compound	space group	system	functional	remark	result	measured
γ-orthorhombic elemental boron(0 1 1)	-	B-terminated, with B, B and B beneath	DFT (r2SCAN)	-	directionally averaged tensile surface stress -1.7 N/m	-
rhombohedral Y8Ge3TeSe4	#166	-	r²SCAN+rVV10	-	theoretical electronic band gap E_g with SOC included 0.00 eV	-
antifluorite Na2S	Fm-3m	-	BLYP	-	atomic volume 24.2 Å³/atom	volume 23.39 Å³/atom (diffraction)
MnSnGeO6	P42nm	(100) surface, ending in 2 O over O	r²SCAN+U	-	directionally averaged tensile surface stress 1.6 N/m	-
Ta2IrAl3	P63/mmc	-	mBEEF	-	density of electronic states g(E) within roughly 0.4 eV on either side of the Fermi level 0.483 states/eV per atom	-
Pd3Bi2Se2	I213	-	DFT (r2SCAN)	-	L* 76; a* 2; b* -2; CIE 1976 a,b chroma 3	-
triclinic Li4MnSnW2O12	#1	-	r²SCAN+U	-	hull distance 59 meV per atom; density 6.35 g/cm³	-
BaCdSnO4	Pmc21	-	MACE-MPA-0 (machine-learned potential)	-	atomic volume 16.1 Å³/atom	-
brownmillerite Sr2In2O5	#46	-	r²SCANh	-	atomic volume 15.5 Å³/atom	volume 15.46 Å³/atom (diffraction)
trigonal MgMn2P2	#164	-	DFT (r2SCAN)	doubtful	heat of formation -0.47 eV per atom	-
tetragonal ScPdZn	#107	-	DFT (r2SCAN)	-	400–700 nm absorption cross section per volume of a sphere in water in the small-particle limit 15 μm²/μm³; 700–1350 nm absorption cross section per volume of a sphere in water in the small-particle limit 6.8 μm²/μm³	-
orthorhombic InGa5NPBi4	#25	on the lattice of InGa5NPSb4	MACE-MPA-0 (machine-learned potential)	-	minimum optical phonon frequency ω_min at the Γ point (imaginary modes negative) 31.00 cm^-1	-
orthorhombic Hf5Co6Zn	#71	-	DFT (r2SCAN)	-	plasma energy 3.16 eV; RMS Fermi velocity 4.30 ×10⁵ m/s; electrical resistivity times electron MFP 22.4 ×10⁻¹⁶ Ω m²; minimum plasma frequency 2.80 eV; largest principal value of ω_p 3.36 eV; ρ_0λ along the best axis 19.6 ×10⁻¹⁶ Ω m²	-
orthorhombic Ti5Ni3Pd3Al	#44	at 6 GPa	DFT (PBEsol)	-	atomic volume 13.4 Å³/atom	-
Co3PtNi2	C2/m	(100) surface, 11.4 Å film	DFT (r2SCAN)	-	density of electronic states g(E) within roughly 0.2 eV on either side of the Fermi level 0.967 states/eV per atom; spin polarization near the Fermi level -69.48 %; maximum local spin moment 2.119 μB	-
tetragonal HfNbRh6	#123	-	DFT (r2SCAN)	-	theoretical electronic band gap E_g with SOC included 0.00 eV	-